compound & symmetry & system & functional & remark & result & lab value \\
\hline
rhombohedral Cl6 Na2 Te1 & R-3 & - & HSE06 & - & computed smallest valence-to-conduction band separation at the same k-point 3.86 eV; computed band-gap energy (incl. SOC) 3.49 eV; computed E_g^dir (with SOC) 3.62 eV & - \\
tetragonal yttrium cobalt ruthenium carbide YCo2RuC & P4/mmm & - & r2SCAN + spin-orbit coupling & - & orbital moment μ_L of Co for spins parallel to the a axis 0.039 μ_B & - \\
tetragonal Ga2 S4 Sb1 & P4/nnc & free holes & HSE06 + spin-orbit coupling & - & Seebeck coefficient S at T = 900 K and doping concentration 1e+18 cm⁻³ 761 μV/K; Seebeck coefficient S at T = 900 K and doping concentration 1e+19 cm⁻³ 563 μV/K; Seebeck coefficient S at T = 900 K and doping concentration 1e+20 cm⁻³ 365 μV/K; Seebeck coefficient S at T = 900 K and doping concentration 1e+21 cm⁻³ 170 μV/K & - \\
BaSrSi4 & Pnma & - & r²SCAN & - & energy above the convex hull 50 meV per atom; cohesive energy (E_coh) 4.14 eV atom⁻¹; density 3.31 g/cm^3 & - \\
tetragonal zirconium aluminum silicide Zr4AlSi & P4/mcc & - & r²SCAN & - & unscreened Drude plasma energy 3.41 eV; lowest principal unscreened plasma frequency 3.08 eV; lowest plasmon energy 16.89 eV; percentage of solar radiation absorbed by an opaque slab 44 %; VLT (10 nm film) 25 %; width of the hyperbolic region 0.00 eV & - \\
monoclinic barium zinc bismuth arsenide Ba2ZnBiAs & P2_1/m & - & HSE06 + spin-orbit coupling & - & intrinsic carrier conc. (T = 300 K) 1.5e+14 per cm³; intrinsic carrier conc. (T = 600 K) 1.5e+17 per cm³; intrinsic carrier conc. (T = 900 K) 2.1e+18 per cm³ & - \\
orthorhombic La-Au-Ag compound La2AuAg3 & Pmm2 & external pressure of 2 GPa & GGA-PBEsol & - & computed band gap 0.0 eV & - \\
triclinic As1 Br4 S4 Sb3 & P1 & (101) surface plane & r2SCAN+rVV10 & - & surface energy γ 0.2 J/m^2 & - \\
monoclinic potassium cerium actinium selenide K3CeAc2Se6 & C2/m & - & r2SCAN+rVV10 shifted to the HSE06 gap & - & photon energy at which the direct absorption coefficient reaches 1 μm⁻¹ 4.99 eV; computed optical absorption onset relative to E_g 1.83 eV; photon energy at which the direct absorption coefficient reaches 10 μm⁻¹ 5.31 eV; direct-transition absorption coefficient α(589 nm) 0.00 per μm; ideal solar conversion efficiency of a 0.5 micron thick PV cell without phonon-assisted absorption 0.6 % & - \\
spinel Y2MgS4 & - & antisite yttrium on the magnesium sublattice (YMg) & r2SCAN with HSE06 band edges & further charges may be stable & (+/0) charge transition level above the VBM 2.74 eV; (+/0) charge transition level below the CBM 0.04 eV & - \\
KLaTe2(10-14) [R-3m]/BP(110) [F-43m] heterostructure & - & - & r2SCAN+rVV10 with HSE06 band edges & - & VBO (film relative to the substrate) -0.0129 eV; CBO (film relative to the substrate) -0.00409 eV & - \\
tetragonal B1 Li1 Si2 & P4_2/nmc & - & r2SCAN + spin-orbit coupling & - & intrinsic carrier conc. (T = 900 K) 3.5e+16 per cm³ & - \\
rock-salt rubidium fluoride & Fm-3m & - & GGA-PBE & - & ΔE_f -2.6 eV atom⁻¹ & formation enthalpy = -557.7 kJ/mol (B1, 298.15 K) \\
Hf3H8 & R-3m & spin-orbit: if heavy & Eliashberg theory (on r2SCAN's linear response, with PBEsol's spin-orbit correction) & - & T_c (isotropic Migdal–Eliashberg) 0.8 K; anisotropic Migdal–Eliashberg critical temperature T_c (r²SCAN, SOC-corrected where applicable) 3.2 K; electron-phonon coupling constant λ 0.49; r2SCAN logarithmically averaged phonon energy ħω_log, with the spin-orbit coupling correction if any 18.8 meV; electronic heat capacity coefficient calculated with r2SCAN, after any correction for spin-orbit interaction 7.60 mJ/(mol K²); r2SCAN London penetration depth λ_L in the clean limit, including any SOC correction 73 nm & - \\
tetragonal platinum indium antimonide Pt6InSb & P4/mmm & - & r²SCAN & - & mean interband ε″ (800–2500 nm) 24 & - \\
monoclinic Ga1 Na1 O8 Se2 & C2/m & - & HSE06 & - & Debye temperature from elastic constants 366.4 K & - \\
cubic Sr-Cu-Ga compound SrCuGa & P2_13 & - & r²SCAN & - & lightness in the CIE L*a*b* color space 82; a* value -3; CIELAB yellow-blue coordinate b* 2; CIE 1976 a,b chroma 4 & - \\
Re3Mn on amorphous ZrO2 & - & - & r2SCAN with HSE06 band edges & a learned potential made the glass; doubtful & Schottky barrier Φ_p 3.72 eV & - \\
rhombohedral tin bismuth antimonide SnBiSb2 & R-3m & - & r2SCAN+rVV10 & - & average Sn Bader charge 0.35 e; average Bi Bader charge 0.28 e; average Sb Bader charge -0.31 e & - \\
tetragonal scandium zirconium phosphide ScZrP2 & P4/mmm & - & r²SCAN & - & mean atomic volume 19 Å3/atom & - \\
Cmcm NbB(010) on P42/nmc HfO2(001) & - & - & r2SCAN+rVV10 with HSE06 band edges & this method failed a lab check: a barrier's change between two metals on one substrate & Schottky barrier Φ_n 1.78 eV; Schottky barrier Φ_p 4.52 eV & - \\
trigonal barium strontium sulfide Ba2SrS3 & P-3m1 & lanthanum replacing barium (LaBa), 1 of 18 replaced & PBEsol+D3(BJ) & - & computed widest DOS gap near the Fermi level E_F 2.046 eV; computed HOMO-LUMO gap 0.000 eV & - \\
hexagonal antiperovskite Ba3SbN & - & free holes & r2SCAN + spin-orbit coupling & The undoped crystal's own electrons and holes change the coefficient by 10 μV/K or more up to 10¹⁸ per cm³ at 900 K, and the second set's often at heavier doping and lower temperature too. Those values hang on the gap, and on giving electrons and holes the same relaxation time. r2SCAN usually makes a gap too narrow. HSE06 gives these bands a gap of 1.30 eV & Seebeck coefficient S at T = 600 K and doping concentration 1e+18 cm⁻³ 460 μV/K; Seebeck coefficient S at T = 600 K and doping concentration 1e+19 cm⁻³ 272 μV/K; Seebeck coefficient S at T = 600 K and doping concentration 1e+20 cm⁻³ 131 μV/K; Seebeck coefficient S at T = 600 K and doping concentration 1e+21 cm⁻³ 78 μV/K & - \\
Sr2CaP2 & Ibam & interstitial Ca & r2SCAN+rVV10 with HSE06 band edges & further charges may be stable & (2+/+) charge transition level above the VBM 1.78 eV; (2+/+) charge transition level below the CBM 0.18 eV; (+/0) charge transition level above the VBM 1.84 eV; (+/0) charge transition level below the CBM 0.12 eV & - \\
lautarite Ca(IO3)2 & P21/c & - & r²SCAN & - & mean atomic volume 16 Å3/atom & volume = 15.66 Å³/atom (diffraction) \\
wurtzite aluminum nitride & - & zinc–vacancy pair moving on the aluminum sublattice, q=-4 & CCSD(T) embedded in RPA+ & The guest and the vacancy have formal charges of one sign, so they may repel, and be kept together only by the definition; this method missed its lab check & diffusion barrier in the (0 0 1) plane 2.37 eV & - \\
trigonal lanthanum gold tin antimonide La2Au4SnSb & P-3m1 & - & r²SCAN & - & shear modulus G 22.8 GPa; Young's modulus 62.7 GPa; Poisson's ratio ν 0.38; density 11.2 g/cm^3; bulk modulus 84.3 GPa; universal anisotropic index 0.77 & - \\
orthorhombic As1 Sc1 Se1 & Pnma & - & r²SCAN & - & energy above the convex hull 87 meV per atom; cohesive energy (E_coh) 4.50 eV atom⁻¹; density 5.56 g/cm^3 & - \\
Sr4InBi8 & Pmm2 & - & r2SCAN+rVV10 & - & density of states at the Fermi energy 0.33 per eV per atom & - \\
tetragonal scandium cobalt iridium boride ScCo2IrB & P4/mmm & - & r²SCAN & - & optical absorption per unit volume of a small spherical particle in water between 400 and 700 nm 12 μm²/μm³; optical absorption per unit volume of a small spherical particle in water between 700 and 1350 nm 4.3 μm²/μm³ & - \\
rhombohedral As2 Ni2 O8 Ra1 & R-3 & - & r2SCAN+U & - & electron effective mass 0.41 mₑ & - \\
orthorhombic Ge2 S6 Si1 & Pna2_1 & - & r2SCAN+rVV10 & - & mean atomic volume 23 Å3/atom & - \\